KNO₂ (Cm, no. 8) by r²SCAN => volume 18 Å³ per atom [lab value: volume = 18.41 Å³/atom (diffraction)]
HfO₂ (Pbcn, no. 60), -1.5% strain applied along the [001] axis by DD-RSH-CAM => computed smallest direct gap 7.580 eV [lab value: unstrained HfO2 (monoclinic, P21/c): smallest direct gap = 5.61 eV (powder, 300 K, diffuse reflectance)]
Mn3FeAs4 (P2/m) by r²SCAN + SOC => orbital moments (spins along b, Fe) 0.065 μB
tetragonal NbP (001) with a bcc Nb (100) overlayer, coincidence cell 2 by r²SCAN+rVV10 => shortest distance across 2.67 Å
ordered In₀.₂₅Al₀.₇₅P (P4̄3m, no. 215), aluminum interstitial by r²SCAN with HSE06 band edges (remark: further charges may be stable) => transition level above valence band (+3/+2) 1.26 eV, transition level below conduction band (+3/+2) 1.15 eV, transition level above valence band (+2/+1) 1.81 eV, transition level below conduction band (+2/+1) 0.60 eV, transition level above valence band (+1/0) 2.33 eV, transition level below conduction band (+1/0) 0.08 eV
Co₂Rb₃Br₈ (R3̄m, no. 166) by r²SCAN+U+rVV10 => mean Bader basin volume (Rb) 29.3 Å³, mean Bader basin volume (Co) 13.4 Å³, mean Bader basin volume (Br) 40.1 Å³
Mg₂SrSb₂ (P3̄m1, no. 164), antimony interstitial, in the growth limit that most favours this defect by r²SCAN+rVV10 with HSE06 band edges (remark: further charges may be stable) => formation energy with Fermi level in mid gap 2.82 eV
Ga₃Fe₂Y (Cmcm, no. 63) by r²SCAN => states at the Fermi level per eV per atom of its element (Y 4d) 0.49, states at the Fermi level per eV per atom of its element (Fe 3d) 0.79, states at the Fermi level per eV per atom of its element (Ga 4s) 0.022, states at the Fermi level per eV per atom of its element (Ga 4p) 0.19